Calculated properties

formula	space group	system	theory	remark	result	expt.
LuNiO3	Imma	-	r²SCAN	-	net magnetization 0.23 T; spin polarization P at the Fermi energy 100 %	-
amorphous Al2O3	-	Bi on Al's site, mean over sites	HSE	this method missed its lab check; a learned potential made the glass	+2 → +1 charge transition level above the valence band top, atoms fixed in the relaxed structure of charge state +2 2.74 eV; EC − Et, vertical transition +2 → +1 2.70 eV; +1 → 0 charge transition level above the valence band top, atoms fixed in the relaxed structure of charge state +1 2.76 eV; EC − Et, vertical transition +1 → 0 2.68 eV; -1 → 0 charge transition level above the valence band top, atoms fixed in the relaxed structure of charge state -1 3.05 eV; EC − Et, vertical transition -1 → 0 2.42 eV	-
Mn4NiIrAl2	P-4m2	-	r²SCAN	-	electric field gradient (EFG) Vzz at nickel nuclei 1.22 ×10²¹ V/m²; (Vxx − Vyy)/Vzz at the Ni site 0.00; size of the Ni NMR quadrupolar coupling CQ 4.79 MHz; highest-frequency Ni NQR line 2.40 MHz; electric field gradient (EFG) Vzz at aluminum nuclei 0.87 ×10²¹ V/m²; (Vxx − Vyy)/Vzz at the Al site 0.64	-
Zn3Al	Pmmm	-	r²SCAN	-	ρλ along the worst axis 7.35 ×10⁻¹⁶ Ω m²	-
CsNO3	Pmmn	(111) surface plane	r2SCAN+rVV10	-	γ_surf 0.26 J m⁻²	-
Ni3CuGa6	P3m1	(01-13) surface plane, spin-unpolarized	r²SCAN	-	γ_surf 1.34 J m⁻²	-
SrHg2O2Cl2	P2_1/c	-	r²SCAN	-	B/G ratio 2.40; speed of longitudinal sound waves 3.23 km/s; vt 1.67 km/s; Debye sound velocity vD 1.87 km/s; Debye temperature TD 203 K; minimum lattice thermal conductivity κ_min 0.49 W m-1 K-1	-
chalcopyrite AgAlSe2	-	Al 2p3/2 core-level photoemission	HSE	-	core-level-to-VBM binding energy difference 73.15 eV	-
BiCuSe3	C2/m	-	r2SCAN+rVV10	-	average interband ε₂ between 800 and 2500 nm 8.7	-
LiTl(IO3)4	P-1	-	r2SCAN+rVV10 shifted to the HSE06 gap	-	refractive index n at 25° from [100] (λ = 589 nm) 2.03; refractive index at 26° from [001] at a wavelength of 589 nm 2.11; refractive index nb at 589 nm 2.23	-
SrAl12O19	P6_3mc	evaluated at temperature T = 600 K	r²SCAN	-	lattice thermal conductivity along the a axis 4.5 W m-1 K-1; LTC along the b-axis 4.5 W m-1 K-1; κ_lat (c axis) 3.1 W m-1 K-1	-
Ge3Si	P2_1/m	(001)-plane biaxial strain: -2%	GFN1-xTB (tight binding)	without LO-TO splitting	maximum zone-center phonon frequency (no LO-TO splitting) 446 1/cm	-
Sc6Cu5Si	Cmmm	-	r²SCAN	-	unscreened intraband plasma energy 3.56 eV; smallest principal value of unscreened ħω_p 3.19 eV; energy of the lowest plasmon mode 13.57 eV; plasmonic quality factor −ε1/ε2 at 633 nm 0.07; αs (opaque sample) 46 %; visible transmittance T_vis at a film thickness of 10 nm 41 %	-
AgGa5Al2	P1	-	r²SCAN	-	elastic stiffness constant C45 2.5 GPa; elastic stiffness constant C46 1.0 GPa; elastic stiffness constant C56 2.0 GPa	-
Ta2V0.333Mg0.667O6	P42/mnm	random alloy	r2SCAN+U	-	mean abs. μ_spin in V spheres 2.13 μ_B	-
hexagonal CdSe	-	(10-10)-plane biaxial strain: -0.5%	r²SCAN	-	volume 28.7 Å³/atom	unstrained CdSe (P63mc): volume 28.05 Å³/atom (diffraction)
BaPbSe2	Pmm2	-	r2SCAN shifted to the HSE06 gap+SOC	-	real part of the refractive index for E ∥ a at 589 nm 3.71; refractive index nb at 589 nm 4.24; real part of the refractive index for E ∥ c at 589 nm 3.50	-
AgBiCr2O8	I-4	-	r²SCAN	-	conduction-band effective mass parallel to the ab plane 1.5 m_e; me* along c 13 m_e	-
Rb4Au2BiP	Amm2	-	r2SCAN+rVV10 shifted to the HSE06 gap	-	real part of the refractive index for E ∥ a at 589 nm 3.61; refractive index nb at 589 nm 3.11; real part of the refractive index for E ∥ c at 589 nm 3.72	-
C14 MgZn2	-	-	r²SCAN	-	average partial charge on magnesium by Bader partitioning 1.56 e; average partial charge on zinc by Bader partitioning -0.78 e	-
scotlandite (PbSO3)	-	-	r²SCAN	-	optical dielectric constant 4.16; phonon contribution to the static permittivity 30.8; real part of the refractive index 2.04; birefringence 0.045; below-bandgap Fresnel reflectance 0.117; optical polarizability 9.03 Å³ per formula unit	refractive index 2.052 (at 589 nm, immersion liquids)
Sr3Pd2Au2Ge4	Immm	-	r²SCAN	-	G-modulus 28.4 GPa; tensile modulus 75.3 GPa; Poisson coefficient 0.33; density 7.70 g cm⁻³; inverse volume compressibility 70.5 GPa; elastic anisotropy index Aᵁ 0.26	-
RuPt4NiSi4	Amm2	uniaxially strained by +1% along [100], zero transverse strain	WC	-	density of electronic states g(E) within roughly 0.2 eV on either side of the Fermi level 0.490 states/eV per atom	-
Sc3SiC3	Cmcm	-	r²SCAN	-	charge-current spin polarization Pj (majority spin positive) 0.00 %; smallest unscreened plasma frequency for any polarisation direction 1.52 eV; largest plasma energy ħω_p along any direction 3.72 eV; resistivity × mean free path (ρλ) 28.1 10⁻¹⁶ Ω m²; resistivity × electron MFP, best axis 13.2 10⁻¹⁶ Ω m²; highest ρλ among the transport axes 74.2 10⁻¹⁶ Ω m²	-